First-principles data

formula & symmetry & system & method & computed VBM–CBM gap [eV] & lab value \\
\hline
CsCu2P & I41/amd & at 1 GPa & HSE06 & 1.7 & - \\
Y6N5F & #12 & (001)-plane biaxial strain: +2%, cell clamped out of plane & PBEsol & 0.0 & - \\
ordered Ga0.75Al0.25As & #115 & - & HSE06 & 1.7 & Ga0.75Al0.25As (alloy, F-43m): band gap = 1.81 eV (film, 300 K, direct, reflectivity) \\
C9H6O4Zn & #14 & - & HSE06 & 4.0 & - \\
Rb2HfCl6 & - & (10-11) film, about 12 Å thick ({111} on the underlying cubic axes) & HSE06 & 5.6 & - \\
Ba6In4NOClF24 & #6 & - & evGW0 & 4.7 & - \\
BaMg5Bi4 & #164 & - & HSE06 with spin-orbit coupling & 0.0 & - \\
KAlVCl6 & P-31c & - & r2SCAN+U+rVV10 & 3.5 & - \\
ThRu2Si & Cmcm & - & r2SCAN+rVV10 & 0.0 & - \\
CuHg2InS4 & #82 & - & HSE06 & 0.7 & - \\
YAmO4 & #166 & - & HSE06 & 0.4 & - \\
MgFe(SeO4)2 & #119 & - & HSE06 & 2.5 & - \\
A15 Ti3Ir & #223 & +1.5% uniaxial deformation along [110] & r²SCAN & 0.0 & unstrained Ti3Ir (A15, Pm-3n): band gap = 0 eV (a metal, no gap) \\
Rh5Ni4 (101) surface & #139 & 6.6 Å slab & PBEsol+DMFT & 0.0 & - \\
Ti(SO4)2·2H2O & #14 & - & HSE06 & 4.1 & - \\
LiAgSe2 & #14 & - & HSE06 & 0.4 & - \\
Cu5Zn4In & P4/mmm & +1.6% uniaxial strain along [110] & HSE06 & 0.0 & - \\
InS & #160 & - & HSE06+D3(BJ) & 1.7 & InS (orthorhombic, Pnnm): band gap = 1.9 eV \\
A15 Nb3Pt & Pm-3n & -1% biaxial strain in the (110) plane & HSE06 & 0.0 & unstrained Nb3Pt (A15, Pm-3n): band gap = 0 eV (a metal, no gap) \\
SrIrO3 & #74 & - & PBEsol & 0.0 & SrIrO3 (Pnma): band gap = 0 eV (a metal, no gap) \\
LaZn & #74 & - & HSE06 & 0.0 & LaZn (B2, Pm-3m): band gap = 0 eV (a metal, no gap) \\
AuInTe2 & #156 & - & r2SCAN+rVV10 & 0.0 & - \\
CsYHgSe3 & #63 & based on the r²SCAN-rVV10 crystal structure & PBE0 & 3.0 & band gap = 2.54 eV (single crystal, (001) face, single-crystal optical absorption) \\
TaW2Mo2 (0001) surface & #166 & 9.1 Å slab & OFR2 & 0.0 & - \\